BaSn2Te3 in P-3m1
functional: r2SCAN+rVV10
me*: 0.27 mₑ

Na2FeC5N6H4O3 in No. 58, -3% (001) biaxial strain
functional: DFT (LDA)
me*: 8.54 mₑ

CH2Br2 in No. 15
functional: r2SCAN+D3(BJ)-ATM
me*: 0.84 mₑ

Sm3NS3 in No. 62
functional: DFT-r2SCAN
me*: 0.55 mₑ

ordered SrCaMg0.5Cd0.5P2 in No. 8, +2% axial strain in the [100] direction
functional: DFT-PBEsol
me*: 0.35 mₑ

COS in No. 160
functional: DFT (LDA)
me*: 1.25 mₑ

Ag2S in No. 40
functional: DFT-r2SCAN
me*: 0.46 mₑ
observed: Ag2S (P21/c): electron mass = 0.45 m_e

CaPbP2 in No. 122
functional: DFT-r2SCAN
remark: doubtful: two programs disagree under PBEsol
me*: 0.67 mₑ

Na2BeGeS4 in No. 82
functional: DFT-r2SCAN
me*: 2.10 mₑ

Sb6O8S in R-3
functional: DFT-r2SCAN
me*: 0.75 mₑ

PtAsP in No. 198
functional: DFT-r2SCAN
me*: 0.20 mₑ

Kr in No. 225
functional: HSE06+D3
me*: 0.52 mₑ
observed: Kr (solid, Fm-3m): electron mass = 0.5 m_e (from Wannier series of methyl iodide impurity, impurity absorption spectra)